Simulation summary

Crystal  Symmetry  Case  Theory  Remark  Result  experiment
FeLa4  Fdd2  -  r²SCAN  -  lanthanum 5d density of states at the Fermi energy per eV per lanthanum atom 0.79; lanthanum 4f density of states at the Fermi energy per eV per lanthanum atom 0.088; iron 3d density of states at the Fermi energy per eV per iron atom 0.44  -
cesium tetrachloromanganate(II)  I4/mmm  -  r2SCAN+rVV10  not the ground state  net magnetic moment μ 0.71 Bohr magnetons per atom  -
RuTeZr  F-43m  under uniaxial strain of +2.4% in the [111] direction, other dimensions fixed  N12  -  min. optical phonon freq. at Γ (imag. as negative) 174.6 cm-1  -
V4Si2C  Pbam  (010) surface, ending in V over C  r²SCAN  -  work function 3.39 eV  -
Ag2Br8CePb  P-1  -  r2SCAN+rVV10  -  formation energy -1.10 eV atom⁻¹  -
KMn2VCl8  C2/m  -  HSE  -  magnitude of the largest Mn magnetic moment within atomic spheres 4.40 μB; magnitude of the largest V magnetic moment within atomic spheres 1.74 μB  -
MgCdGe2P4  I-4  (103) surface  r2SCAN+rVV10  -  surface energy per unit area 0.96 J/m2  -
Hg3S2Te  Cc  -  r2SCAN+rVV10  -  electronic density of states at the Fermi level N(EF) 0.005 per eV per atom  -
H8O8SnSr2  P21/c  -  r²SCAN  without LO-TO splitting  highest phonon wavenumber at q = 0 (without LO–TO splitting) 3768 cm-1  -
Br2GeITl  Cm  -  r2SCAN+rVV10  -  energy separation between the two highest valence bands 1.80 eV  -
BiO6ScTa  P42nm  -  r²SCAN  -  unscreened free-carrier plasma energy ħω_p 2.03 eV; minimum principal-axis bare plasma energy ħω_p,min 1.07 eV; energy of the lowest plasmon mode 1.11 eV; width of the transparent region above the plasmon frequency 0.49 eV; solar-weighted absorptance of an optically thick sample 76 %; fraction of daylight transmitted by a 10-nm-thick film 69 %  -
GeNiO3  C2/c  temperature: 300  Boltzmann equation in PET-OMat, on a structure that the potential relaxed and DFT didn't  -  average phonon thermal conductivity at room temperature from Boltzmann transport with an ML potential 10.29 W/m-K; lattice thermal conductivity (LTC) along the highest-LTC direction, MLFF-based BTE, 300 K 14.28 W/m-K; MLIP-BTE phonon thermal conductivity at room temperature, minimised over all directions 8.17 W/m-K; highest-to-lowest directional ratio of lattice thermal conductivity κl at room temperature obtained by solving the BTE with a machine learning potential (MLP) 1.75; orientation-averaged phonon thermal conductivity at room temperature excluding phonon-isotope scattering (BTE with MLIP force constants) 10.47 W/m-K; MLIP-predicted mean relative line width of the phonon modes at room temperature from the Peierls-Boltzmann equation 1.41 %  -
C14H24F4N4Ti  P-1  -  r2SCAN+rVV10  -  modulus of rigidity (G) 6.2 GPa; elastic modulus 16.4 GPa; Poisson's ratio (μ) 0.32; density ρ 1.59 g/cc; bulk modulus under hydrostatic loading 13.9 GPa; universal elastic anisotropy (AU) 4.3  -
N2PbY3  P63/mmc  (10-10) face  r²SCAN  -  surface energy per unit area 1.09 J/m2  -
triclinic Al11Mn4  -  (010) face, Al termination above Al and, on the other side, Mn termination above Al  r²SCAN  -  average surface energy 1.65 J/m2; half the trace of the mean surface stress tensor (tensile positive) 0.6 N/m  -
CdGe2O8Ra3  P-3m1  -  r²SCAN  -  in-plane (ab) hole effective mass 5.1 m_e; hole effective mass along c 2.7 m_e  -
C14H10Al2Cl4O4  P-1  -  r2SCAN+D3(BJ)  -  computed smallest direct gap 3.408 eV  -
PtRuSc2  P4/mmm  99Ru Mössbauer spectroscopy  r²SCAN  -  δ(Ru) relative to metallic Ru -0.13 mm/s; signed quadrupole coupling constant (QCC) of Ru 0.19 mm/s; Vzz(Ru) 2.46 ×10²¹ V/m²; quadrupole asymmetry parameter for ruthenium 0.00  -
Mg2O7SrTi2  P1  Cm ordering, 67% unlike pairs  DD-RSH-CAM  -  computed band gap Eg 3.49 eV  -
AgC4InN4  P-43m  at a pressure of 3 GPa  DFT-LDA  -  min. optical phonon freq. at Γ (imag. as negative) -74.72 cm-1; ε∞ (isotropic average) 2.539; polarization-averaged long-wavelength refractive index 1.593; birefringence Δn (ne − no) 0.000  -
InAl3As4  P-43m  Al vacancy  HSE  -  0–0 transition energy for electron capture starting from charge state -1 1.23 eV; relaxation energy for electron capture in charge state -1 0.18 eV; mean energy of the phonons coupled to electron capture by a center of charge -1 21 meV; lower-bound Huang-Rhys factor for capture of an electron by the defect with charge -1 8.7; classical nonradiative multiphonon (NMP) barrier for electron capture in charge state -1 1.56 eV; PL band maximum ħω_max for radiative capture of a CBM electron in charge state -1 1.05 eV  -
F4Li2Zn  Fd-3m  temperature: 300  Boltzmann equation in PET-MAD, on a structure that the potential relaxed and DFT didn't  -  average phonon thermal conductivity at room temperature from Boltzmann transport with an ML potential 3.08 W/m-K; lattice thermal conductivity (LTC) along the highest-LTC direction, MLFF-based BTE, 300 K 3.08 W/m-K; MLIP-BTE phonon thermal conductivity at room temperature, minimised over all directions 3.08 W/m-K; highest-to-lowest directional ratio of lattice thermal conductivity κl at room temperature obtained by solving the BTE with a machine learning potential (MLP) 1.00; orientation-averaged phonon thermal conductivity at room temperature excluding phonon-isotope scattering (BTE with MLIP force constants) 3.10 W/m-K; MLIP-predicted mean relative line width of the phonon modes at room temperature from the Peierls-Boltzmann equation 7.00 %  -
Au5Ca5Zn2  C2/m  -  r²SCAN  -  calcium 3d density of states at the Fermi energy per eV per calcium atom 0.46; gold 5d density of states at the Fermi energy per eV per gold atom 0.047; zinc 3d density of states at the Fermi energy per eV per zinc atom 0.005  -
CuPS3  P42/mnm  -  HSE  -  computed minimum direct band gap 2.39 eV; computed Eg (with SOC) 2.23 eV  band gap = 2.2 eV (298 K, UV-vis diffuse reflectance)